| crystal | symmetry | case | expt. | method | remark | result |
|---|---|---|---|---|---|---|
| rhombohedral Se1 Zn1 | R-3m | - | Se1 Zn1 (zincblende, F-43m): band gap 2.7 eV (298 K) | HSE06+D3(BJ) | - | computed E_g (direct) 2.914 eV |
| trigonal Ge1 S1 Se5 Sn2 | P3m1 | - | - | LDA (VWN) | doubtful: the gap is so narrow that the bands may be crossed or inverted | computed E_g (direct) 0.382 eV |
| trigonal Al4 N1 P3 | P3m1 | - | - | DFT-LDA | - | computed E_g (direct) 0.415 eV |
| triclinic Ge1 Hf1 O7 Si1 Sn1 | P1 | - | - | hybrid DFT (HSE06) | - | computed E_g (direct) 4.147 eV |
| monoclinic C2H4N2Se2 | P21/c | under 2 GPa | - | HSE06+D3 | - | computed E_g (direct) 2.658 eV; harmonic mean of the directional hole effective masses 1.925 m_e |
| HgGa4P4Se | R3m | - | - | DD-RSH-CAM | - | computed E_g (direct) 1.686 eV |
| cubic ordered Mg0.5Zn0.5Co2S4 | F-43m | (111) plane strained biaxially by -1% | - | GW (G0W0@r²SCAN) | - | computed E_g (direct) 1.511 eV |
| tetragonal ordered Cd0.2Zn0.8Se | I-4m2 | - | Cd0.2Zn0.8Se (alloy, zincblende, F-43m): band gap 2.37 eV (film, 300 K, spectroscopic ellipsometry) | r²SCAN+rVV10 | - | computed E_g (direct) 1.595 eV |
| rhombohedral ordered Rb0.5Na0.5SnCl3 | R3 | - | - | B3PW91 | - | computed E_g (direct) 4.492 eV |
| orthorhombic Ca1 N1 O2 Sb1 | Ima2 | constrained to the SrSbNO2 lattice | - | revPBE0 | - | computed E_g (direct) 2.362 eV |
| CdGeN2 | I-42d | - | - | DFT (PBEsol) | - | computed E_g (direct) 0.820 eV |
| Nb2O5 | Pnma | - | Nb2O5 (orthorhombic, Pbam): band gap 3.5 eV | hybrid DFT (HSE06) | - | computed E_g (direct) 4.573 eV; median energy of optical transitions 8.745 eV |
| scheelite-type YVO4 | I41/a | (100) plane strained biaxially by +2.4% | unstrained YVO4 (zircon, I41/amd): band gap 3.8 eV (single crystal, optical absorption and reflectance) | GLLB-SC | - | computed E_g (direct) 4.633 eV |
| BaLuAuS2Te | Cmcm | - | - | hybrid DFT (HSE06) | doubtful: differences from other cells or methods may come from unequal k-meshes, smearings or other settings | computed E_g (direct) 1.406 eV |
| rhombohedral Cu1 Hf2 In1 O6 | R3 | - | - | GW (G0W0@PBEsol) | - | computed E_g (direct) 2.480 eV |
| cubic Ge1 Sr2 | Fm-3m | uniaxially strained by -1% along [111] | - | MGGAC | - | computed E_g (direct) 0.759 eV |
| monoclinic Ag1 Au1 N2 O6 | P2 | - | - | sX-LDA | - | computed E_g (direct) 3.356 eV |
| tetragonal In2 N4 Sc1 Y1 (110) surface | P4mm | t_film = 4.7 Å | - | hybrid DFT (HSE06) | - | computed E_g (direct) 1.661 eV |
| HgZn2S3 | P63mc | - | - | TM | - | computed E_g (direct) 0.874 eV |
| monoclinic C24H28N2O4 | C2/c | under 1 GPa | - | HSE06+D3(BJ) | - | computed E_g (direct) 2.279 eV; harmonic mean of the directional hole effective masses 3.213 m_e |
| ZrSn3S7Se | Pm | sheet, 1 layer | - | HISS | - | computed E_g (direct) 2.077 eV; harmonic mean of the directional hole effective masses 0.333 m_e |
| orthorhombic Bi2 O6 Te1 | Cmce | - | - | DD-r²SCANH | - | computed E_g (direct) 3.208 eV |
| tetragonal C1 Ga4 N2 O1 | I-42m | - | - | DFT (r2SCAN) | - | computed E_g (direct) 2.048 eV |
| monoclinic Li4 Nb4 O7 S1 | Cm | (001) plane strained biaxially by +2.25% | - | DFT (r2SCAN) | - | computed E_g (direct) 1.565 eV |